Calculated properties

When BeZnSr2F8 [P2_1, monoclinic] is calculated with r²SCAN, the mean atomic volume is 13.7 Å³/atom. When NbNiO3F [Cc, monoclinic] is calculated with a test of r2SCAN+U's magnetic order (no splitting calculated), the HSE06 mean altermagnetic band splitting is 0.000 eV. When NiLuSi3 [Cmmm, orthorhombic] is calculated with r²SCAN, the mean atomic volume is 15.6 Å³/atom. When carbon [Fd-3m, cubic] ((001)-plane biaxial strain: +1%) is calculated with GGA-PBEsol, the calculated direct band gap is 5.290 eV. In the lab, unstrained C (diamond, Fd-3m) shows a smallest direct gap of 7.02 eV (single crystal, 295 K, type IIb, optical). When B4PAsSb2 [I-42m, tetragonal] is calculated with GGA-PBEsol, the electron effective mass is 0.30 mₑ. When Fe7As [C2/m, monoclinic] is calculated with r²SCAN, the density is 8.05 g cm⁻³, the decomposition energy (negative if stable) is 8 meV atom⁻¹, the atomization energy per atom is 4.48 eV atom⁻¹ and the N(EF) is 0.44 per eV per atom. When Zr2Ni12P7 [P-6] is calculated with r2SCAN, for the best-conducting or the mean polarisation (remark: above a zero of ε1 at 0.12 eV that is too damped to count), the lowest plasmon excitation energy (polarization-averaged or polarized along the best-conducting direction) is 21.26 eV. When zincblende cadmium(II) telluride [F-43m, cubic] ((001)-plane biaxial strain: +3%) is calculated with GW (G₀W₀@PBE), the calculated direct band gap is 1.209 eV. As measured, unstrained CdTe (cubic, F-43m) has a band gap of 1.45 eV. We ran HSEsol on AgTmCa2Te4 [Cmmm, orthorhombic] (remark: 4f levels left out) and found that its calculated Eg^dir is 2.02 eV. We ran r2SCAN+rVV10 on BaTeS2 [P-42_1m, tetragonal] and found that its calculated VBM–CBM gap is 1.49 eV. When the (11-20) face of wurtzite copper monochloride (3.8 Å slab) is calculated with CHGNet 0.3.0 (machine-learned potential), the E_surf is 0.00 J/m². We ran r²SCAN on Fe6Si2P [P-62m, hexagonal] and found that its heat of formation is -0.27 eV atom⁻¹. When BeAlWN3 [P3m1] is calculated with r²SCAN, the electron effective mass for density of states calculations is 2.38 mₑ, the m*e along the lightest axis is 0.35 mₑ, the splitting between the lowest and next conduction bands at the conduction band minimum is 2.99 eV, the hole density-of-states effective mass is 0.57 mₑ, the effective hole mass mh* along the direction of smallest mass is 0.50 mₑ and the mh* along the heaviest direction is 0.78 mₑ. When cubic perovskite monostrontium ruthenate (at 5 GPa) is calculated with HSEsol, the calculated VBM–CBM gap is 0.00 eV. In experiments on SrRuO3 (Pnma) at ambient pressure, the band gap is 0 eV (a metal, no gap). We ran r²SCAN on cadmium phosphorus triselenide [R-3, rhombohedral] and found that its clamped-ion permittivity ε∞ computed with the r2SCAN functional is 6.50. We ran VASP (HSE06 on PBE+U geometries) on the Li–O pair in GaN and found that its defect level position above Ev is 0.9414 eV, its hole capture barrier ΔEb is 0.105 eV, its temperature of the DLTS peak is 393 K and its radiative electron trapping coefficient is 0.189 10⁻¹³ cm³/s.